{"formula": "CaC2-type BaO2", "case": "at 2.5 GPa", "xc": "PBEsol", "lattice constant a [Å]": 3.739, "density [g/cm³]": 6.023, "mean distance to the nearest neighbour [Å]": 1.851, "shortest distance from O to its first shell of neighbours [Å]": 1.474, "longest distance from O to its first shell of neighbours [Å]": 1.474, "change in volume [%]": -2.881, "observed": "BaO2 (I4/mmm) at ambient pressure: a = 3.807, c = 6.83 Å; BaO2 (tetragonal, I4/mmm) at ambient pressure: density 5.43 g/cm³"}
{"formula": "VMoC", "sg": "P3m1", "xc": "SevenNet-l3i5 (machine-learned potential)", "shear modulus (Hill average) [GPa]": 72.35, "Young's modulus (Hill average) [GPa]": 194.0, "elastic constant C11 [GPa]": 301.2, "elastic constant C12 [GPa]": 122.5, "elastic constant C13 [GPa]": 169.5, "elastic constant C33 [GPa]": 307.1}
{"formula": "CdSnF6", "sg": "R-3", "xc": "PBE", "volume [Å³ per atom]": 16.9, "observed": "volume 15.06 Å³/atom (diffraction)"}
{"formula": "BaAuPb3", "sg": "I4mm", "xc": "r2SCAN", "resistivity at 300 K [μΩ cm]": 30.0}
{"formula": "CuS", "sg": "P4/nmm", "xc": "r2SCAN+rVV10", "energy of formation [eV per atom]": -0.12, "observed": "CuS (P63/mmc): formation enthalpy -53.1 kJ/mol (298 K)"}
{"formula": "YAuGe", "sg": "P6_3/mmc", "xc": "PBE", "density [g/cm³]": 9.17, "cohesive energy [eV/atom]": 4.47, "states at Fermi level [per eV per atom]": 0.39}
{"formula": "HfTi2Cr3Ge3", "sg": "Amm2", "case": "double counting: fixed, kelvin: 600", "xc": "PBEsol+DMFT at 600 K with a fixed double counting, paramagnetic", "paramagnet's gap by DMFT [eV]": 0.0, "mass enhancement by DMFT": 3.1, "electronic heat capacity coefficient γ by DMFT, per formula unit [mJ/(mol K²)]": 144.3, "lasting local moment by DMFT [μB]": 1.8, "instantaneous local moment by DMFT [μB]": 2.70}
{"formula": "RbVMoO6", "sg": "Cc", "xc": "r2SCAN", "electronic permittivity": 4.91, "lowest optical vibration [cm⁻¹]": 26, "highest vibration at Γ, with the longitudinal shift [cm⁻¹]": 952, "largest principal refractive index": 2.28, "largest principal Born charge of Mo [e]": 10.17}
{"formula": "LiAlSn2Sb4", "sg": "I-4", "xc": "r2SCAN+rVV10", "net moment [μB per atom]": 0.00}
{"formula": "CsScSn2O6", "sg": "C2/m", "xc": "r2SCAN+rVV10", "change of the mean refractive index with pressure [10⁻³ per GPa]": 2.54, "largest stress-optic coefficient [per TPa]": 9.9, "largest acousto-optic figure of merit for longitudinal sound [10⁻¹⁵ s³/kg]": 1.43, "largest Brillouin figure n⁷p²/ρv [10⁻⁹ m² s/kg]": 49.8}
{"formula": "ThTeI2", "sg": "C2/m", "xc": "r2SCAN+D4", "volume [Å³ per atom]": 37.9}
{"formula": "BaSrTi2O6", "sg": "P4mm", "case": "+2% biaxial strain in the (110) plane, other dimensions held", "xc": "PBEsol", "mean distance to the nearest neighbour [Å]": 2.076, "shortest distance from O to its first shell of neighbours [Å]": 1.810, "longest distance from O to its first shell of neighbours [Å]": 2.132}
{"formula": "NbWSe2Te2", "sg": "P-6m2", "case": "neutral Se monovacancy, 24-atom cell, from the pure elements", "xc": "rev-vdW-DF2", "defect formation energy [eV]": 2.57}
{"formula": "Hf3HF11", "sg": "Iba2", "xc": "r2SCAN", "volume [Å³ per atom]": 12.3}
{"formula": "CaBe2Ge2-type YIr2Si2", "xc": "PBE", "energy of formation [eV per atom]": -1.06}
{"formula": "MoSe2", "case": "isolated sheet, two layers, parallel, Se over Se", "xc": "LDA", "binding energy of the two layers [J/m²]": 0.081}
{"formula": "TiO2", "sg": "C2/m", "xc": "r2SCANh", "energy of formation [eV per atom]": -3.33, "observed": "TiO2 (phase not stated): formation enthalpy -944 kJ/mol (298 K)"}
{"formula": "NbWS3Se", "sg": "P3m1", "xc": "PBE+D3(BJ)", "remark": "without LO-TO splitting", "top optical phonon [cm⁻¹]": 410}
{"formula": "ordered Mg0.8Cd0.2S", "sg": "R-3m", "xc": "HSE06, on the structure from r2SCAN+rVV10, of the electrons alone, at long wavelengths", "refractive index in HSE06": 2.314, "birefringence in HSE06": 0.000}
{"formula": "ordered Hg0.75Cd0.25Te", "sg": "P-43m", "xc": "r2SCAN", "computed band gap [eV]": 0.00}
{"formula": "CaCN2", "sg": "R-3m", "case": "at 4 GPa", "xc": "PBEsol", "volume [Å³ per atom]": 13.5, "observed": "CaCN2 (R-3m) at ambient pressure: volume 14.54 Å³/atom (diffraction)"}
{"formula": "Rb2OsTaO6", "sg": "Imma", "xc": "r2SCAN", "energy of formation [eV per atom]": -2.09}
{"formula": "Sr2BN2Cl", "sg": "Pnma", "xc": "r2SCAN+rVV10", "volume [Å³ per atom]": 19.7, "observed": "volume 19.73 Å³/atom (diffraction)"}
{"formula": "zinc-blende BP", "sg": "F-43m", "case": "-1.2% biaxial strain in the (001) plane", "xc": "LDA", "hole mass (harmonic mean over directions) [m_e]": 0.280}
{"formula": "ThTiO4", "sg": "I4_1/a", "xc": "r2SCAN+rVV10", "energy of formation [eV per atom]": -3.79}
{"formula": "ZrSiS", "sg": "R-3m", "xc": "isotropic Eliashberg theory in PBEsol", "superconducting temperature by isotropic Eliashberg theory [K]": 0.4}
{"formula": "ThPa3Co4Sn4", "sg": "R3m", "xc": "r2SCAN", "density [g/cm³]": 10.29, "energy above competing phases [meV/atom]": 2, "cohesive energy [eV/atom]": 5.15, "states at Fermi level [per eV per atom]": 0.55}
{"formula": "CsGdTe4", "sg": "P4/nbm", "xc": "r2SCAN", "bulk modulus [GPa]": 28}
{"formula": "AgHgGaTe3", "sg": "Cc", "xc": "HSE06+D3", "computed least direct gap [eV]": 0.75, "density [g/cm³]": 6.88, "energy above competing phases [meV/atom]": 11}
{"formula": "SrTl3", "sg": "Pm-3m", "xc": "r2SCAN", "energy of formation [eV per atom]": -0.31}
{"formula": "NbCoPt2", "sg": "I4/mmm", "xc": "r2SCAN+rVV10", "remark": "the magnetic order is undecided", "net moment [μB per atom]": 0.00}
{"formula": "CsHgAs", "sg": "Cmcm", "xc": "r2SCAN", "static permittivity": 10.7}